Computed values

| Formula | Space group | System | expt. | Theory | Remark | Result |
|---|---|---|---|---|---|---|
| BaPt4As6 | C2/c | - | - | HSE06 hybrid DFT | - | computed least direct gap 0.65 eV; computed band gap with spin-orbit coupling 0.64 eV; computed least direct gap with spin-orbit coupling 0.71 eV |
| RbLiGeF6 | P312, no. 149 | - | - | HSE06 hybrid DFT | - | computed least direct gap 8.76 eV; computed band gap with spin-orbit coupling 8.71 eV |
| CsLuZnSe3 | Cmcm, no. 63 | - | - | HSE06 hybrid DFT | - | computed least direct gap 3.17 eV; computed band gap with spin-orbit coupling 2.98 eV |
| LaScO3 | R-3c, no. 167 | - | LaScO3 (Pnma): band gap = 6.0 eV (onset of optical conductivity) | HSE06 hybrid DFT | - | computed least direct gap 5.81 eV; computed band gap with spin-orbit coupling 5.81 eV |
| CsNbB2O6 | Pmn21, no. 31 | - | - | HSE06 hybrid DFT | - | computed least direct gap 5.08 eV; computed band gap with spin-orbit coupling 4.82 eV |
| quartz-type GaPO4 | - | - | band gap = 7.1 eV | HSE06 hybrid DFT | - | computed least direct gap 6.80 eV; computed band gap with spin-orbit coupling 6.68 eV |
| TbOAt | P4/nmm, no. 129 | - | - | HSE06 hybrid DFT | 4f levels left out | computed least direct gap 3.92 eV; computed band gap with spin-orbit coupling 2.95 eV; computed least direct gap with spin-orbit coupling 3.07 eV |
| Ac3NpO7 | Cmcm, no. 63 | - | - | HSE06 hybrid DFT | - | computed least direct gap 3.11 eV |
| CdBeTeSe | R3m, no. 160 | - | - | HSE06 hybrid DFT | - | computed least direct gap 2.22 eV; density 5.34 g/cm³; energy above competing phases 137 meV/atom |
| half-Heusler TaCoSn | F-43m, no. 216 | - | - | HSE06 hybrid DFT | - | computed least direct gap 1.97 eV; computed band gap with spin-orbit coupling 1.43 eV; computed least direct gap with spin-orbit coupling 1.68 eV |
| NaUICl4 | C2/m, no. 12 | - | - | r2SCAN+U | - | computed least direct gap 1.71 eV; computed band gap with spin-orbit coupling 1.55 eV |
| BaTa2F12 | P1, no. 1 | - | - | HSE06 hybrid DFT | - | computed least direct gap 7.96 eV; computed band gap with spin-orbit coupling 7.86 eV; computed least direct gap with spin-orbit coupling 7.86 eV |
| MnZrO3 | R-3 | - | - | HSE06 hybrid DFT | - | computed least direct gap 4.68 eV |
| CsPbPO4 | Pnma | - | - | HSE06 hybrid DFT | - | computed least direct gap 5.36 eV; computed band gap with spin-orbit coupling 4.68 eV; computed least direct gap with spin-orbit coupling 4.81 eV |
| In2MoO6 | Pbcn, no. 60 | - | - | r2SCAN+rVV10 | - | computed least direct gap 2.32 eV |
| BaSn2IF5 | Pmma | - | - | HSE06 hybrid DFT | - | computed least direct gap 3.39 eV; computed band gap with spin-orbit coupling 3.21 eV; computed least direct gap with spin-orbit coupling 3.21 eV |
| BaAg2O2 | I41/amd | - | - | GW (G0W0@r2SCAN) | - | computed least direct gap 3.27 eV; quasiparticle weight at valence top 0.74; quasiparticle weight at conduction bottom 0.81; computed band gap with spin-orbit coupling 3.20 eV; computed least direct gap with spin-orbit coupling 3.20 eV |
| Li5MnN4 | Pmmn, no. 59 | - | - | HSE06 hybrid DFT | - | computed least direct gap 1.97 eV; computed band gap with spin-orbit coupling 1.97 eV |
| SrTcO3 | Pnma | - | - | HSE06 hybrid DFT | - | computed least direct gap 2.71 eV |
| LiLa4PdO8 | Cmmm, no. 65 | - | - | HSE06 hybrid DFT | - | computed least direct gap 1.24 eV |
| CaRuO4 | Pbcn | - | - | HSE06 hybrid DFT | - | computed least direct gap 2.16 eV; computed band gap with spin-orbit coupling 2.11 eV |
| spinel ZnCo2O4 | - | structure from r2SCAN with a Hubbard U correction | ZnCo2O4 (Fd-3m): optical gap = 2.26 eV (film, optical transmission) | PBE0 | - | computed least direct gap 4.81 eV |
| NaLa4AuO8 | Cmmm, no. 65 | - | - | HSE06 hybrid DFT | - | computed least direct gap 3.72 eV; computed band gap with spin-orbit coupling 3.70 eV; computed least direct gap with spin-orbit coupling 3.70 eV |
| YMnInSe3 | P21/m | - | - | r2SCAN+rVV10 | - | computed least direct gap 1.74 eV |
| K3V(O2)4 | I-42m | - | - | HSE06 hybrid DFT | - | computed least direct gap 3.24 eV; computed band gap with spin-orbit coupling 3.06 eV |
| CuGaTe2 | Pna21, no. 33 | - | CuGaTe2 (chalcopyrite, I-42d): band gap = 1.24 eV, band gap = 1.2 eV (300 K) | HSE06 hybrid DFT | - | computed least direct gap 1.46 eV; computed band gap with spin-orbit coupling 1.18 eV |
| PdCrPaO6 | P-31c, no. 163 | - | - | HSE06 hybrid DFT | - | computed least direct gap 2.28 eV; computed band gap with spin-orbit coupling 2.29 eV |
| hexagonal perovskite Ba5Ta4O15 | - | - | - | HSE06 hybrid DFT | - | computed least direct gap 4.58 eV |
| Ba3Sc2AmO9 | P-3m1, no. 164 | - | - | r2SCAN meta-GGA | - | computed least direct gap 0.45 eV; computed band gap with spin-orbit coupling 0.51 eV |
| calciotantite (CaTa4O11) | - | - | band gap = 4.5 eV (optical transmission), band gap = 4.4 eV (powder) | GW (G0W0@r2SCAN) | - | computed least direct gap 5.57 eV; quasiparticle weight at valence top 0.77; quasiparticle weight at conduction bottom 0.80; computed band gap with spin-orbit coupling 5.26 eV; computed least direct gap with spin-orbit coupling 5.45 eV |
| Gd3In5O12 | R-3, no. 148 | - | - | HSE06 hybrid DFT | - | computed least direct gap 3.35 eV |
| Lu2CdO4 | Fd-3m, no. 227 | - | - | HSE06 hybrid DFT | - | computed least direct gap 3.83 eV |